DFT results

YCu3Co4O12 (space group Im-3, No. 204) by r²SCAN+U shifted to the HSE06 gap -> direct absorption coefficient at 589 nm 0.00 per μm, ideal solar cell efficiency for a 0.5 μm thick absorber with direct absorption only 17.2 %
Hf3NiIr2ZnAl2 (space group Amm2) by r²SCAN -> shear modulus μ 61.5 GPa, modulus of elasticity in tension 165 GPa, Poisson's ratio σ 0.34, crystal density 12.4 g cm⁻³, bulk modulus under hydrostatic loading 169 GPa, A^U 3.3
Sr2CaP4 (space group Fdd2, No. 43), T/K = 600 by r²SCAN+rVV10 -> median mean free path of heat-carrying phonons 23 nm, median v_g of heat-carrying phonons 2.9 km/s, median heat-carrier lifetime 6.6 ps
Ba2AuSe (space group Cmcm, No. 63) by r²SCAN+rVV10 -> compression modulus 35 GPa
Cs2CdGeS4 (space group Fddd, No. 70) by r²SCAN+rVV10 shifted to the HSE06 gap -> long-wavelength limit of the optical refractive index n_∞ 2.00, electronic part of the relative permittivity (ε_el) 4.00, optical constant n at 589 nm 2.07, optical birefringence (λ → ∞) 0.116, optical anisotropy Δn (589 nm) 0.128, Abbe number V_d 21
crystalline TiWN2 on amorphous HfO2 by r²SCAN with HSE06 band edges (remark: a learned potential made the glass; doubtful) -> φ_Bp 4.351 eV
Ti7Cl16 (space group P21/c) by r²SCAN+U -> B/G 1.42, longitudinal sound velocity 3.28 km/s, transverse sound velocity 1.98 km/s, mean sound velocity v_m 2.19 km/s, Debye temperature 225 K, minimum lattice thermal conductivity κ_min 0.48 W m⁻¹ K⁻¹
Y2Ni3P4 (space group P-4m2, No. 115) by r²SCAN -> EFG V_zz (Y) 1.29 ×10²¹ V/m², EFG asymmetry parameter η at the Y site 0.16
RbTaP2O8 (space group C2/m), +1.5% uniaxial strain along [001] by HSE06 -> calculated minimum direct band gap 5.137 eV
CuGaSe2(110) with a CeO2(110) overlayer by r²SCAN+rVV10 with HSE06 band edges -> hole barrier from CeO2 into CuGaSe2 -2.24 eV, electron barrier from CuGaSe2 into CeO2 -0.122 eV
KTiTcS3 (space group P21/m, No. 11) by r²SCAN -> E_form -1.23 eV per atom
MoSe2(0001) with a NaMgAs(001) overlayer by r²SCAN+rVV10 with HSE06 band edges -> hole barrier from NaMgAs into MoSe2 0.954 eV, electron barrier from MoSe2 into NaMgAs 1.31 eV
Nb4C3O2 (space group C2/m, No. 12) by r²SCAN -> shear modulus μ 128 GPa, modulus of elasticity in tension 327 GPa
PbZrO3 (lead zirconium oxide) (space group Amm2, No. 38), holes by r²SCAN + spin-orbit coupling -> peak τ-scaled power factor σS²/τ at 300 K 15 ×10¹⁰ W/(m K² s), peak τ-scaled power factor σS²/τ at 600 K 40 ×10¹⁰ W/(m K² s), peak τ-scaled power factor σS²/τ at 900 K 64 ×10¹⁰ W/(m K² s)
CaZnFe2Ti4O12 (space group Immm, No. 71) by r²SCAN+U -> shear modulus μ 114 GPa, modulus of elasticity in tension 290 GPa
Au(111) on MoN-ended MoN(11−20) (δ-MoN structure) by r²SCAN+rVV10 -> interface separation energy 2.28 J m-2, W_adh (upper limit 2 × metal surface energy) 2.28 J m-2, wetting angle θ 30 deg, separation between the metal and substrate slabs 2.42 angstrom
Ca4PNSe (space group Cmcm, No. 63) by r²SCAN shifted to the HSE06 gap -> calculated onset–gap separation (E_onset − E_gap) 0.36 eV, absorption threshold for vertical transitions at α = 10 μm⁻¹ 3.04 eV, direct absorption coefficient at 589 nm 1.2 per μm, ideal solar cell efficiency for a 0.5 μm thick absorber with direct absorption only 16.0 %
Y2CdSe4 (010) (space group Pnma, No. 62) by r²SCAN+rVV10 -> surface energy σ 0.75 J m-2
Zr2Ir4P3 (space group P-62m, No. 189) by r²SCAN -> density of states at the Fermi level with spin-orbit coupling 0.20 per eV per atom, cohesive energy with SOC 6.24 eV per atom
ScAlTeO6 (space group P-31c, No. 163), holes by r²SCAN + spin-orbit coupling -> Seebeck coefficient at 300 K and a carrier concentration of 1e+18 cm⁻³ 783 uV/K, Seebeck coefficient at 300 K and a carrier concentration of 1e+19 cm⁻³ 585 uV/K, Seebeck coefficient at 300 K and a carrier concentration of 1e+20 cm⁻³ 387 uV/K, Seebeck coefficient at 300 K and a carrier concentration of 1e+21 cm⁻³ 196 uV/K
Ge4Se3S (space group R3m, No. 160) by r²SCAN+rVV10 -> crystal density 5.20 g cm⁻³, ΔE vs. competing phases 69 meV/atom, crystal binding energy relative to isolated atoms 3.62 eV per atom
Li2HgSiSe4 (space group Pmn21) by r²SCAN+rVV10 -> calculated energy band gap 1.82 eV
HfPdCu (space group I4mm), -0.5% biaxial strain in the (110) plane by r²SCAN+D3(BJ)-ATM -> N(E) within ~0.2 eV of E_F 0.357 states/eV per atom, Fermi-surface average of v_F 5.366 10⁵ m/s, strain-induced change in total energy 0.944 meV/atom, mean in-plane stress σ_∥ (positive = tensile) -1.915 GPa
YPt4Ga2Al (space group R-3m, No. 166) by r²SCAN -> resistivity–mean free path product along the worst axis 36.0 ×10⁻¹⁶ Ω m²
melt-quenched amorphous Zr52Ni38Mg10 (at.%) by r²SCAN (remark: a learned potential made the glass) -> mass per unit volume 6.699 g cm⁻³, average CN 12.19, average bond distance 2.939 angstrom, formation energy -0.196 eV per atom
RbYTe2 (space group P63/mmc, No. 194) by HSE06 + spin-orbit coupling -> intrinsic Seebeck coefficient at 900 K with DOS scattering 384 uV/K
Ti4InPN2 (space group P-6m2, No. 187) by r²SCAN -> volume 13.2 Å^3/atom
GdSc3In2N6 (space group P3m1, No. 156) by GGA-PBEsol -> total magnetic moment per atom 0.58 Bohr magnetons per atom
L21 Ni2MnIn by AM05 -> volume 13.2 Å^3/atom; vs measured: volume 14.01 Å³/atom (diffraction)
C15 TiFe2 (space group Fd-3m, No. 227) by r²SCAN (remark: metallic, and in good metals electrons carry most of the heat) -> B/G 1.61, longitudinal sound velocity 6.32 km/s, transverse sound velocity 3.69 km/s, mean sound velocity v_m 4.09 km/s, Debye temperature 515 K, minimum lattice thermal conductivity κ_min 1.4 W m⁻¹ K⁻¹
LuCr2Mo5O12 (space group R3, No. 146) by r²SCAN+U (remark: the magnetic order is undecided) -> highest magnetic moment on any atom 2.45 Bohr magnetons, μ_0M_s 0.15 T, FM stabilisation energy against the most favourable competing order -156.9 meV per magnetic atom
Nb2Ni2Pd (space group P4/mbm) by r²SCAN -> elastic stiffness constant C11 330 GPa, elastic stiffness constant C12 135 GPa, elastic stiffness constant C13 185 GPa, elastic stiffness constant C33 273 GPa, elastic stiffness constant C44 79.2 GPa, elastic stiffness constant C66 110 GPa